DFT results

formula, space group, case, functional, remark, result, experiment
BaAg2SnSe3S, P1, electrons, r²SCAN with spin–orbit coupling, "The undoped crystal's own electrons and holes change the coefficient by 10 μV/K or more up to 10¹⁸ per cm³ at 600 K and up to 10¹⁹ at 900 K, and the second set's often at heavier doping and lower temperature too. Those values hang on the gap, and on giving electrons and holes the same relaxation time. r2SCAN usually makes a gap too narrow. HSE06 gives these bands a gap of 0.98 eV", highest power factor over relaxation time (300 K) 7.0 ×10¹⁰ W/(m K² s); highest power factor over relaxation time (600 K) 12 ×10¹⁰ W/(m K² s); highest power factor over relaxation time (900 K) 16 ×10¹⁰ W/(m K² s), -
BaV2O5(SeO3), "Pnma, No. 62", -, r2SCAN meta-GGA, -, lattice constant a 14.064 Å; lattice constant c 9.021 Å, "a = 13.929, b = 5.379, c = 8.985 Å (296 K, diffraction, on the paper's own axes)"
AgBi2InS5, "Cmc2_1, No. 36", "Bi antisite on the In site (Bi_In), at the allowed chemical potentials that minimize its formation energy", r²SCAN with HSE06 band edges, further charges may be stable, formation energy with Fermi level in mid gap -0.10 eV, -
VRhAl2, "P4/mmm, No. 123", -, r2SCAN meta-GGA, -, states at the Fermi level per eV per atom of its element (V 3d) 1.76; states at the Fermi level per eV per atom of its element (Rh 4d) 0.26; states at the Fermi level per eV per atom of its element (Al 3p) 0.17, -
In4As3S, "I-42m, No. 121", -, r²SCAN with the coupling to phonons, -, Sommerfeld coefficient γ in r2SCAN 6.85 mJ/(mol K²), -
V2RhC, "R-3m, No. 166", -, r2SCAN meta-GGA, -, volume 11.4 Å³/atom, -
HoGaO3, "Pnma, No. 62", absolute temperature 300 K, r2SCAN meta-GGA, -, lattice thermal conductivity within one 100 nm grain (a) 4.3 W/(m K); lattice thermal conductivity within one 100 nm grain (b) 4.7 W/(m K); lattice thermal conductivity within one 100 nm grain (c) 4.4 W/(m K), -
OsAsSe, "P2_1/c, No. 14", -, r2SCAN meta-GGA, -, field gradient Vzz (As) 26.5 ×10²¹ V/m²; field gradient's asymmetry (As) 0.11; quadrupole coupling size (As) 199 MHz; highest NQR line (As) 99.7 MHz; field gradient Vzz (Se) -7.57 ×10²¹ V/m²; field gradient's asymmetry (Se) 0.24, -
Ta2NbSiC4, "P3m1, No. 156", -, SCAN, -, density of states within about 0.2 eV of the Fermi level 0.453 states/eV per atom, -
ZrP2Se6, "R3, No. 146", -, r²SCAN+rVV10, -, electron mass (in the ab plane) 1.5 m_e; electron mass (along c) 2.6 m_e, -
V10Ge3Si3, Fmm2, "wavelength: 800, thickness: 10", r2SCAN meta-GGA, -, least plasma energy over polarisations 1.55 eV; ratio of the second-greatest to the greatest of the three principal plasma energies 0.99; reflectance at 800 nm 60 %; plasmonic quality −ε1/ε2 at 800 nm 0.00; lightness L* 79; redness a* 1, -
Ta2Rh2GaSb, "I-42d, No. 122", -, HSE06 with spin–orbit coupling, -, undoped conductivity over relaxation time (600 K) 2.7e-05 ×10¹⁸ per Ω m s; undoped conductivity over relaxation time (900 K) 0.0038 ×10¹⁸ per Ω m s, -